Calculations on ferroelectric RbH2AsO4 with r2SCAN yield an electron density-of-states effective mass of 0.53 m0, an effective density of states in the conduction band at room temperature of 9.6e+18 cm^-3, an energy of the next conduction band above the lowest one of 2.27 eV, a hole effective mass m_p* of 20 m0, a m_dh* of 14 m0 and a 300 K effective density of valence-band states N_V of 1.3e+21 cm^-3.

Calculations on Cs2 S2 Se1 Si1 [C2/m] with r2SCAN+rVV10 yield a mean atoms-in-molecules (AIM) charge on Cs of 0.81 e, a mean atoms-in-molecules (AIM) charge on Si of 2.55 e, a mean atoms-in-molecules (AIM) charge on Se of -1.31 e and a mean atoms-in-molecules (AIM) charge on S of -1.44 e.

Calculations on Ba2SeF2 [I4/mmm] with r2SCAN+rVV10 (remark: without LO-TO splitting) yield a highest phonon wavenumber at q = 0 (without LO–TO splitting) of 275 1/cm.

Calculations on MgRuSn4 intermetallic [I4/mcm] with r2SCAN + SOC (remark: The undoped crystal's own electrons and holes change the coefficient by 10 μV/K or more up to 10²¹ per cm³ at 300 K, up to 10²¹ at 600 K and up to 10²¹ at 900 K, and the second set's often at heavier doping and lower temperature too. Those values, of which some even have their sign reversed, hang on the overlap, and on giving electrons and holes the same relaxation time. HSE06 gives these bands no gap) yield a thermopower S (undoped, T = 300 K) of -1 uV/K, a thermopower S (undoped, T = 600 K) of -2 uV/K and a thermopower S (undoped, T = 900 K) of -1 uV/K.

Calculations on Sb2O3 [Pccn] with DD-r2SCANH with spin-orbit coupling yield a computed band gap E_g of 3.9 eV. In experiments on it, the band gap is 3.32 eV (powder, UV-Vis diffuse reflectance).

With r2SCAN, we obtain for Ti3Pt/a-ZrO2 (remark: a learned potential made the glass) a vacuum WF of the gate electrode with the dielectric removed of 3.596 eV and a W_sep (unrelaxed) of 3.928 J m⁻².

With the study of a defect (r2SCAN, against HSE06's band edges), we obtain for interstitial hydrogen (H_i) in HgBeTe2 (mercury beryllium telluride) [I-42d] a defect formation energy for a midgap Fermi level, minimized over the allowed atomic chemical potentials of 1.97 eV.

Calculations on Cs3Sb2Br6Cl3 [P-3m1] with r2SCAN+rVV10 yield a Br quadrupolar coupling magnitude of 228 MHz, a highest-frequency Br NQR line of 114 MHz, a principal EFG component V_zz at the Cl site of 11.7 ×10²¹ V/m², a Cl-site field-gradient asymmetry parameter of 0.01, a Cl quadrupolar coupling magnitude of 23.2 MHz and a highest-frequency Cl NQR line of 11.6 MHz.

Calculations on Ag4Zn intermetallic [I4/mmm] with r2SCAN yield an unscreened intraband plasma energy of 8.72 eV, a −ε′/ε″ (633 nm) of 5.9, a fraction of incident sunlight absorbed by an opaque specimen of 11 %, a light transmittance τ_v of a 10 nm layer of 49 %, an energy width ΔE of the hyperbolic window of 0.00 eV and an average imaginary part of the interband relative permittivity (800–2500 nm) of 15.

Calculations on Mg2WMoO6 [P21/c] with r2SCAN+U yield a depth of the other spin channel's band edge below the valence band maximum of 2.27 eV and a conduction band edge splitting ΔE_c between spin channels of 0.36 eV.

Calculations on SrSnO2 (strontium tin oxide) [Pmmn] with r2SCAN+rVV10 yield a principal EFG component V_zz at the O site of -5.07 ×10²¹ V/m², an O-site field-gradient asymmetry parameter of 0.62, an O quadrupolar coupling magnitude of 3.14 MHz and a highest-frequency O NQR line of 0.884 MHz.

Calculations on EuMg2Ge2 [I4/mmm] with PBEsol yield a theoretical density of 5.275 g/cc, a nearest-neighbor distance averaged over all atoms of 2.750 Å, an a of 4.348 Å, a unit-cell parameter c of 11.52 Å and a ⟨d⟩ from the Eu site to its 16 NNs of 3.463 Å.

Calculations on the eta-Nb3Fe3N (100) surface (outermost layer a half-occupied layer of Nb, subsurface Nb) with r2SCAN yield an E_vac − E_F of 3.6 eV.

With r2SCAN, we obtain for the (100) facet of CrRhSnO6 (chromium rhodium tin oxide) [P42nm] (outermost layer 3 O, subsurface CrRhSn) an outward shift δz of outer O atoms with respect to mid-slab of 0.06 Å.

Calculations on Sr8AuBi5 intermetallic [I-4] with r2SCAN+rVV10 yield an electron effective mass in the ab plane of 2.2 m0 and an electron effective mass along the c axis of 2.7 m0.

With r2SCAN+rVV10, we obtain for Fm-3m HfO2(110) on Im-3m Mo(110) (remark: it rests on a soft mode; an idealized interface; this method failed its lab check) a relaxed-ion inverse interface capacitance of -1.3 m²/F and a static EOT adder with relaxed ions of -0.5 Å.

Calculations on Na5I4Br [I4/mmm] with r2SCAN+rVV10 yield an energy above hull (E_hull) of 11 meV atom⁻¹, a cohesion energy of 2.82 eV per atom, a theoretical density of 3.71 g/cc and a formation energy with SOC of -1.515 eV per atom.

Calculations on AlB2-type YSi2(11-20) on a GaAs(111)B substrate with r2SCAN+rVV10 yield a shortest distance across the interface of 2.47 Å and an interfacial dipole shift of -0.819 eV.

Calculations on a boron–fluorine defect pair (B_Ga–F_i) in hexagonal gallium(III) nitride with HSE06 (remark: B_Ga–F_i can rearrange into a lower defect) yield a total magnetic moment in charge state 0 of 1 μB and a total magnetic moment in charge state -1 of 0 μB.

Calculations on holes in RbMnO4 [Pnma] with HSE06 + SOC (remark: The holes are so heavy that they may hop rather than move in bands, which the calculation assumes) yield a Seebeck coefficient S at T = 900 K and doping concentration 1e+18 cm⁻³ of 873 uV/K, a Seebeck coefficient S at T = 900 K and doping concentration 1e+19 cm⁻³ of 675 uV/K, a Seebeck coefficient S at T = 900 K and doping concentration 1e+20 cm⁻³ of 476 uV/K and a Seebeck coefficient S at T = 900 K and doping concentration 1e+21 cm⁻³ of 279 uV/K.

With r2SCAN, we obtain for calcium iridate [Pnma] an atomic volume of 11 Å^3/atom. In experiments on CaIrO3 (Cmcm), the volume is 11.31 Å³/atom (205 K, diffraction).

Calculations on ScZr3C2S2 [P3m1] with r2SCAN yield a number of electrons in occupied 3p states per S atom of 4.7 and an E_F-referenced center of mass of the occupied S 3p partial DOS of -4.78 eV.

Calculations on MnGa4 intermetallic [Im-3m] with r2SCAN yield a stiffness matrix element C11 of 168 GPa, a stiffness matrix element C12 of 49.1 GPa and a stiffness matrix element C44 of 71.6 GPa.

With r2SCAN, we obtain for C1 La4 S3 [P2/c] a stiffness matrix element C44 of 63.1 GPa, a stiffness matrix element C55 of 63.5 GPa, a stiffness matrix element C66 of 47.5 GPa, a stiffness matrix element C15 of -21.6 GPa, a stiffness matrix element C25 of 20.0 GPa and a stiffness matrix element C35 of -1.0 GPa.

With HSE06, we obtain for the Ga4 In1 P2 Sb3 (11-20) surface [R3m] (8.4-Å-thick slab) a computed minimum vertical band gap of 1.658 eV.

Calculations on TiVO4 (titanium vanadium oxide) [C2/m] with r2SCAN+U yield a Curie-Weiss temperature θ_CW of 9.1 K.

With r2SCAN, we obtain for N1 O1 Zr6 [R32] an a-axis resistivity at room temperature of 140 uOhm cm and a c-axis resistivity at room temperature of 170 uOhm cm.

With SCAN+rVV10, we obtain for the (11-20) surface of Cd5SSeTe3 [R3m] (8.9 Å film) a surface ionization potential of 5.7 eV.

Calculations on MgAg8Au2 intermetallic [C2/m] with r2SCAN yield a lightness (L*) of 97, a colour parameter a* of -5, a CIELAB b* of 15 and a metric chroma C*_ab of 16.

Calculations on DyPaNi2B8 (dysprosium protactinium nickel boride) [I4/mmm] with r2SCAN yield a theoretical density of 8.29 g/cc, a decomposition energy (negative if stable) of 2 meV atom⁻¹ and a DOS at E_F of 0.32 per eV per atom.

With HSE06 + SOC, we obtain for holes in Ag2Ga2Te3Se [C2] a Seebeck coefficient S at T = 600 K and doping concentration 1e+18 cm⁻³ of 525 uV/K, a Seebeck coefficient S at T = 600 K and doping concentration 1e+19 cm⁻³ of 333 uV/K, a Seebeck coefficient S at T = 600 K and doping concentration 1e+20 cm⁻³ of 176 uV/K and a Seebeck coefficient S at T = 600 K and doping concentration 1e+21 cm⁻³ of 68 uV/K.

With r2SCAN, we obtain for Ca5Ag2Au2 intermetallic [Cmce] a principal EFG component V_zz at the Ag site of -1.08 ×10²¹ V/m².